First-principles data

K₆Fe₂O₅ (Cm, #8), uniaxially strained by +0.8% along [001] / HSE06 / lattice constant c: 6.753 Å / crystallographic density D_x: 2.665 g/cm^3
RbNpVBr₆ (P-31c, #163) / r²SCAN+U+rVV10 / modulus of the Np atomic spin moment with SO coupling: 3.63 Bohr magnetons / modulus of the V atomic spin moment with SO coupling: 2.59 Bohr magnetons
RbNaPdF₆ (P312, #149) / r2SCAN / m_h (∥ ab): 18 m_e / m_h* (∥ c): 31 m_e
AuInSe2 (P-1) / r²SCAN+rVV10 / pressure derivative of the band gap: -95.1 meV/GPa / calculated hydrostatic deformation potential of the gap (dE_g/dlnV): 2.59 eV / calculated direct band gap deformation potential ∂E_g,dir/∂ln V: 2.55 eV / bulk modulus: 27.2 GPa
EuMn₄Al₈ (I4/mmm, #139) / r2SCAN / ħω_p (intraband, unscreened): 3.65 eV / lowest plasmon frequency: 16.21 eV / α_s (opaque sample): 42 % / visible light transmission (VLT) through a 10 nm film: 28 % / hyperbolic bandwidth: 0.00 eV / average interband ε₂ between 800 and 2500 nm: 40
KLiZrF6 (P312) / HSE06 / calculated minimum direct band gap: 9.455 eV
Cs₂ZrAs₂O₆ (P-3m1, #164) / r2SCAN / energy above hull (E_hull): 28 meV atom⁻¹ / atomisation energy per atom: 4.88 eV per atom / crystallographic density D_x: 4.86 g/cm^3
BaZn₂Ga₂ (P4/nmm, #129) / r2SCAN / ρλ along the worst axis: 19.9 ×10⁻¹⁶ Ω m²
Pnma LaYO3(001) on F-43m SiC(110) / r²SCAN+rVV10 with HSE06 band edges / valence band lineup (LaYO₃ measured from SiC): -1.68 eV / conduction band lineup (LaYO₃ measured from SiC): 2.46 eV
GaB5P6 (P3m1), +1.5% biaxial strain in the (10-10) plane / GFN1-xTB (tight binding) / cell volume per atom: 13.9 Å³ per atom
ScInO₃ (R-3, #148) / HSE06 / calculated direct band gap: 5.09 eV
C₁₈H₂₂Br₄Hg₂S₂ (P-1, #2) / r²SCAN+rVV10 / cell volume per atom: 12.1 Å³ per atom [experimental value: volume 12.64 Å³/atom (293 K, diffraction)]
CuAu-I-type MnIr / r2SCAN / Raman efficiency dS/dΩ of the most intense line: 0 ×10⁻⁹ per cm per sr / Raman scattering efficiency integrated over the whole spectrum: 0 ×10⁻⁹ per cm per sr
Mg₅Y₃ (I4/mmm, #139) / rev-vdW-DF2 / cell volume per atom: 25.6 Å³ per atom
Co₂Pd₆Ni (1 0 0) (Fmmm, #69), thickness t = 3.8 Å / r2SCAN / γ_surf: 1.84 J m-2
BiMg₂MnO₆ (R3, #146) / r²SCAN+U / average second-order on-site IFC of Bi atoms: 264 N/m / average second-order on-site IFC of Mg atoms: 167 N/m / average second-order on-site IFC of Mn atoms: 377 N/m / average second-order on-site IFC of O atoms: 177 N/m
ordered Hf₀.₅Zr₀.₅O₂ (P-4m2, #115) / r2SCAN / cell volume per atom: 11.2 Å³ per atom
W6Mo (R-3) / r2SCAN / compression modulus: 313 GPa
Pd3ZnIn3 (R-3m) / r2SCAN / imaginary part of the dielectric constant due to interband transitions at 3 eV: 7.9 / imaginary part of the dielectric constant due to interband transitions at 5 eV: 5.7
TaNb2B2 (P4/mbm) / r2SCAN / real permittivity ε′ at 633 nm: 5.2 / imaginary part of the relative permittivity at 633 nm: 24
TlPdCl₆ (C2/m, #12) / r²SCAN+rVV10 / cell volume per atom: 24.4 Å³ per atom
Zr₂VS₄ (C2/m, #12) / r2SCAN / relative change in magnetic moment per unit volumetric strain, (dM/M)/(dV/V): 1.04 / bulk modulus: 83.5 GPa
Pt₅ZnAs (P4/mmm, #123) / r2SCAN / 298 K rms displacement ⟨u_c²⟩^(1/2) of platinum atoms: 0.092 Å / √⟨u_⊥c²⟩ of Pt at 298 K: 0.078 Å / 298 K rms displacement ⟨u_c²⟩^(1/2) of zinc atoms: 0.096 Å / √⟨u_⊥c²⟩ of Zn at 298 K: 0.093 Å / 298 K rms displacement ⟨u_c²⟩^(1/2) of arsenic atoms: 0.068 Å / √⟨u_⊥c²⟩ of As at 298 K: 0.085 Å
Li₃SrCuN₂ (I4₁md, #109) / r2SCAN / shortest Cu–N bond length: 1.86 Å / shortest Li–N bond length: 1.87 Å / shortest Sr–N bond length: 2.61 Å